How well do first-principles methods describe millerite (NiS) (R3m)?

Lattice constant a. In the lab it is 9.62 Å (millerite, 298 K, X-ray powder diffraction), 9.616 Å (millerite) and 9.61 Å (millerite). Calculations give 9.505 Å with r²SCAN, 9.571 Å with r²SCAN-L, 9.409 Å with AM05, 9.575 Å with PBE, 9.646 Å with revPBE, 9.469 Å with OFR2, 9.519 Å with rev-vdW-DF2, 9.879 Å with PBE0, 9.879 Å with HSE06, 9.414 Å with PBEsol, 9.311 Å with LDA, 9.509 Å with optB86b-vdW, 9.919 Å with vdW-DF2 and 9.797 Å with BLYP.

Entropy at 300 K. Measurements give 12.66 cal/(mol K) (standard entropy, γ, 298 K, extrapolated below 51 K, low-temperature calorimetry), 53 J/(mol K) (standard entropy, 298.15 K, evaluated compilation) and 52.992 J/(mol K) (standard entropy, β (rhombohedral), single crystal, 298 K). Calculations give 50.08 J/(K mol NiS) with PBEsol and 50.7 J/(K mol NiS) with PET-OMAD-S (machine-learned potential).

Thermal expansion at 300 K. Measurements give 14.5 10⁻⁶/K (295 K). Calculations give 10.64 10⁻⁶/K with PBEsol and 10.28 10⁻⁶/K with PET-OMAD-S (machine-learned potential).

Density. Experiment gives 5.5 g/cm³ (rhombohedral) and 5.41 g/cm³ (millerite). Calculations give 5.43 g/cm³ with r²SCAN, 5.44 g/cm³ with PBE, 5.52 g/cm³ with r²SCAN+rVV10 and 5.713 g/cm³ with PBEsol.

Cohesive energy. Measurements give 4.12 eV per atom (millerite). Calculations give 3.87 eV/atom with RPA, on the r²SCAN structure, 4.26 eV/atom with r²SCAN, 4.47 eV/atom with r²SCAN+rVV10 and 4.28 eV/atom with PBE.

Highest zone-center phonon (calculated without LO-TO splitting). Experiment gives 370 cm⁻¹ (Raman). Calculations give 391.5 cm⁻¹ with PBEsol and 385.1 cm⁻¹ with PET-OMAD-S (machine-learned potential).

Bulk modulus. In the lab it is 111 GPa (single crystal, single-crystal X-ray diffraction to 34.7 GPa). Calculations give 144.8 GPa with PBEsol, 143.2 GPa with PET-OMAD-S (machine-learned potential) and 75 GPa with r²SCAN.

Formation energy. In the lab it is -82 kJ/mol, or -0.425 eV/atom (formation enthalpy, millerite, 298.15 K), -84.9 kJ/mol, or -0.44 eV/atom (formation enthalpy, millerite, 298.15 K), -84.868 kJ/mol, or -0.4398 eV/atom (formation enthalpy, millerite, 298.15 K) and -84.89 kJ/mol, or -0.43993 eV/atom (formation enthalpy, millerite, 298.15 K). Calculations give -0.285 eV/atom with revPBE, -0.576 eV/atom with LDA, -0.267 eV/atom with RPBE, -0.339 eV/atom with PET-OMat (a learned potential that was trained on PBE), at its own relaxed structure and not DFT's, -0.369 eV/atom with PBE, -0.58 eV/atom with HSE06, -0.43 eV/atom with optB88-vdW, -0.58 eV/atom with PBE0, -0.473 eV/atom with PBEsol, -0.407 eV/atom with MS2, -0.32 eV/atom with revTPSS, -0.454 eV/atom with r²SCAN, -0.441 eV/atom with OFR2 and -0.602 eV/atom with HSEsol.

Volume. Measurements give 14.02 Å³/atom (diffraction). Calculations give 14.83 Å³/atom with HSE06, 13.41 Å³/atom with revTPSS, 13.17 Å³/atom with AM05, 14.09 Å³/atom with HSEsol, 14.81 Å³/atom with PBE0, 13.87 Å³/atom with r²SCAN, 13.86 Å³/atom with PBE, 14.24 Å³/atom with MS2, 13.63 Å³/atom with PET-OMATPES (a learned potential that was trained on r²SCAN), at its own relaxed structure and not DFT's, 13.19 Å³/atom with PET-OMAD-S (machine-learned potential), 12.77 Å³/atom with LDA, 13.87 Å³/atom with r²SCAN-L, 13.99 Å³/atom with optB88-vdW and 13.81 Å³/atom with CHGNet 0.3.0 (machine-learned potential).

Lattice constant c. Measurements give 3.149 Å (millerite, 298 K, X-ray powder diffraction) and 3.152 Å (millerite). Calculations give 3.28 Å with vdW-DF2, 3.122 Å with HSEsol, 3.094 Å with PBEsol, 3.072 Å with LDA, 3.114 Å with vdW-DF-cx, 3.138 Å with rev-vdW-DF2, 3.125 Å with r²SCAN, 3.158 Å with HSE06, 3.167 Å with BEEF-vdW, 3.143 Å with PBE, 3.161 Å with r²SCANh, 3.154 Å with PBE0, 3.165 Å with r²SCAN0 and 3.092 Å with AM05.